{"formula": "C4H7N5O2", "sg": "P21/c", "xc": "HSE06", "calculated energy band gap [eV]": 5.02}
{"formula": "MnTe", "sg": "Cmc21", "xc": "HSE06", "V/N [Å^3/atom]": 32.5, "experiment": "MnTe (P63/mmc): volume 25.70 Å³/atom (300 K, diffraction)"}
{"formula": "K2AcLaS4", "sg": "P2/m, No. 10", "xc": "PBEsol", "lowest q = 0 optical phonon frequency ν_opt (minus sign if imaginary) [cm⁻¹]": 58.74, "mean clamped-ion dielectric constant": 4.719, "isotropically averaged refractive index n(λ → ∞)": 2.172}
{"formula": "ordered In0.5Al0.5Te", "sg": "C2/c, No. 15", "xc": "r2SCAN+rVV10", "volumetric mass density [g/cc]": 4.98, "formation energy ΔEcp relative to the most competing phases [meV/atom]": 50, "cohesive energy per atom [eV atom⁻¹]": 3.25}
{"formula": "CrIr4Rh2Pd", "sg": "P-4m2, No. 115", "xc": "PBEsol+DMFT", "calculated energy band gap [eV]": 0.00}
{"formula": "CsCl-type lead telluride", "case": "at 3 GPa", "xc": "HSE06", "calculated energy band gap [eV]": 0.00, "experiment": "PbTe (Fm-3m) at ambient pressure: band gap 0.3 eV (298 K)"}
{"formula": "ordered Ba0.5Ca0.5RuSi", "sg": "P4mm, No. 99", "xc": "r2SCAN", "Re εr at 633 nm wavelength": 5.1, "imaginary permittivity ε″ at 633 nm": 10}
{"formula": "C18H15ClN4O2", "sg": "P-1, No. 2", "xc": "r2SCAN+rVV10 shifted to the HSE06 gap", "calculated absorption onset relative to the band gap [eV]": 0.03, "absorption threshold for vertical transitions at α = 10 μm⁻¹ [eV]": 2.29, "optical absorption coefficient for vertical transitions at a wavelength of 589 nm [per μm]": 0.00, "η_max of an ideal 0.5 μm thick solar cell (direct transitions only) [%]": 18.5}
{"formula": "KLi2SrH5", "sg": "P4/mmm, No. 123", "xc": "r2SCAN", "average partial charge on potassium by Bader partitioning [e]": 0.80, "average partial charge on lithium by Bader partitioning [e]": 0.87, "average partial charge on strontium by Bader partitioning [e]": 1.49, "average partial charge on hydrogen by Bader partitioning [e]": -0.81}
{"formula": "Pt2AgIn", "sg": "P4/mmm, No. 123", "xc": "LDA", "density of electronic states g(E) within roughly 0.2 eV on either side of the Fermi level [states/eV per atom]": 0.225, "avg. Fermi velocity vF [10⁵ m/s]": 5.993, "VRH shear modulus G [GPa]": 70.06, "Young's modulus E in the Hill approximation [GPa]": 188.8, "elastic constant C11 [GPa]": 274.9, "elastic constant C12 [GPa]": 152.4}
{"formula": "La4Zn", "sg": "I4/mmm, No. 139", "xc": "r2SCAN", "V/N [Å^3/atom]": 33.7}
{"formula": "C12H16Br2CuN2O3", "sg": "P-1", "xc": "r2SCAN+rVV10", "per-atom electron population of the occupied C(2p) states": 2.7, "VBM-referenced center of mass of the occupied C 2p partial DOS [eV]": -5.41, "per-atom electron population of the occupied O(2p) states": 4.8, "VBM-referenced center of mass of the occupied O 2p partial DOS [eV]": -4.71, "per-atom electron population of the occupied Br(4p) states": 5.6, "VBM-referenced center of mass of the occupied Br 4p partial DOS [eV]": -1.10}
{"formula": "AuIrF6", "sg": "P-1", "xc": "r2SCAN", "magnetic moment at the Au site [Bohr magnetons]": 0.48, "magnetic moment at the Ir site [Bohr magnetons]": 0.60}
{"formula": "Mn5VCl12", "sg": "C2/m, No. 12", "xc": "r2SCAN+U+rVV10", "electron effective mass along b [m₀]": 1.2, "effective electron mass in the a direction [m₀]": 1.2}
{"formula": "wadsleyite (magnesium orthosilicate)", "case": "N atom occupying an O lattice site (N_O), Wyckoff position 8h (0, 0.01, 0.26)", "xc": "r2SCAN with HSE06 band edges", "(−1/0) defect level above the top of the valence band [eV]": 3.01, "(−1/0) defect level below the bottom of the conduction band [eV]": 3.62}
{"formula": "SrAgAsS3", "sg": "P2_13, No. 198", "xc": "r2SCAN", "V/N [Å^3/atom]": 28.6}